Computed values

cubic Cs2AgSbCl6, under 2 GPa by DFT-PBEsol → hole eff. mass (directional harmonic avg.) 0.332 m0
YNi2Ge2 (I4/mmm) by DFT-r2SCAN → mean atomic volume 15.9 A^3/atom
MgS2O7 (P21) by DFT-r2SCAN → net spin moment 0.00 μ_B/atom
LiNiVO4 (Imma) by r2SCAN+U → crystal density 4.36 g/cc [measured: LiNiVO4 (spinel, Fd-3m): density 4.328 g/cm³ (X-ray density)]
Cs3ScBr4Cl2 (C2/c) by DFT-PBE → calculated energy band gap 3.53 eV
Y4Bi3As (Pm-3m) by DFT-PBEsol (remark: doubtful: the k-mesh, or the interpolation on it, may be too coarse) → α_V/3 (300 K) 12.25 ppm/°C, Grüneisen parameter at 300 K 1.681
Sr3Fe2O5Br2 (I4/mmm) by r2SCAN+U → largest atomic magnetic moment 3.75 μ_B, magnetization 0.00 T, energy change from FM to the most stable non-FM ordering -295 meV per magnetic atom [measured: ordered moment 4.08 μB (for Fe, 4 K, neutron powder diffraction)]
rhombohedral Al4C3 (R-3m) by DFT-r2SCAN → crystal density 2.98 g/cc, formation energy ΔE_cp relative to the most competing phases -220 meV per atom, E_coh 5.54 eV per atom [measured: density 2.99 g/cm³ (specific gravity)]
LiHf2N3 (Immm) by DFT-PBE → mean atomic volume 15.0 A^3/atom
FeZrO3F2 (C2/c) by DFT-r2SCAN → largest atomic magnetic moment 3.02 μ_B, magnetization 0.00 T, energy change from FM to the most stable non-FM ordering -43 meV per magnetic atom
SbBrF2 (C2) by r2SCAN+D4 → crystal density 4.50 g/cc
LuN (Fm-3m) by DFT-PBEsol → D(E) averaged from about 0.4 eV below to about 0.4 eV above E_F 0.049 states/eV per atom, polycrystalline shear modulus in the Voigt-Reuss-Hill approximation 152.9 GPa, isotropic Young's modulus in the Voigt–Reuss–Hill (VRH) scheme 359.7 GPa, second-order elastic constant C11 401.1 GPa, second-order elastic constant C12 77.01 GPa, second-order elastic constant C44 147.1 GPa
antifluorite Rb2Se (Fm-3m) by DFT-PBEsol → mean atomic volume 41.8 A^3/atom [measured: volume 42.97 Å³/atom (diffraction)]
Rb2TiSiO5 (C2/m) by DFT-r2SCAN → E_f -2.78 eV per atom
ScHf2TiN5 (Cm) by r2SCAN+rVV10 → mean atomic volume 12.6 A^3/atom
ordered Hf0.5Zr0.5N (P4/nmm) by DFT-r2SCAN → D(E) averaged from about 0.2 eV below to about 0.2 eV above E_F 0.297 states/eV per atom